First-principles data

Within r²SCAN, AlGaZnO₄ (Imma) is found to have an atomic volume of 10 Å3/atom.

PdIrHf₂ (Fm-3m) was studied in r²SCAN, where its atomic volume equals 18 Å3/atom.

RbKS6 (C2/m) was studied in r²SCAN, where its atomic volume equals 29 Å3/atom.

Na₂K₂PoTe (P4/nmm) was studied in PET-MAD-S 1.6+D3(BJ) (machine-learned potential), where its atomic volume equals 34 Å3/atom.

Within r²SCAN, RhFe₅ (Cmmm) is found to have an atomic volume of 12 Å3/atom.

Within HSE, Ni₃Hf (Pm-3m) is found to have an atomic volume of 13 Å3/atom.

Within SG4, Ga₂InP₃ (P3m1) (biaxial ε∥ = +1.6%, (0001) plane) is found to have an atomic volume of 22 Å3/atom.

In₂CuLiS₄ (I-4) was studied in r²SCAN, where its atomic volume equals 22 Å3/atom.

ordered CoNiSn₀.₅Si₀.₅ (Pmc2₁) ((1+1) SL) was studied in GGA-PBEsol, where its atomic volume equals 12 Å3/atom.

Within r²SCAN, Ag₂Ti (P6/mmm) is found to have an atomic volume of 17 Å3/atom.

As measured, unstrained Al2Ti (Cmmm) has a volume of 16.09 Å³/atom (diffraction). Within GGA-PBEsol, ZrGa2-type Al₂Ti (biaxial ε∥ = -1%, (100) plane) is found to have an atomic volume of 15 Å3/atom.

In the lab, In3Cs2 (I-4m2) shows a volume of 39.42 Å³/atom (diffraction). In₃Cs₂ (I4/mmm) was studied in r²SCAN, where its atomic volume equals 41 Å3/atom.